Simulation summary

When cubic PdTe2 (space group Pa-3, #205) (spin-orbit: if heavy) is calculated with Eliashberg theory (on r2SCAN's linear response, with PBEsol's spin-orbit correction), the superconducting critical temperature T_c (isotropic Migdal–Eliashberg, r2SCAN, with any spin–orbit coupling correction) is 4.8 K, the anisotropic Eliashberg T_c (r2SCAN, with any spin-orbit correction) is 5.6 K, the electron-phonon coupling constant is 0.83, the Allen–Dynes logarithmic average frequency is 10.4 meV, the electronic heat capacity coefficient calculated with r2SCAN, after any correction for spin-orbit interaction is 7.44 mJ/(mol K²) and the London magnetic penetration depth of the defect-free crystal (r2SCAN plus any SOC correction) is 98 nm. In experiments on PdTe2 (P-3m1), the electron–phonon coupling constant is 0.59 (polycrystal, by McMillan's formula, McMillan formula with mu* = 0.13). In experiments on PdTe2 (P-3m1), the Sommerfeld coefficient is 6 mJ/(mol K²) (from 0.4 to 3 K, from the normal state's heat capacity, on a single crystal).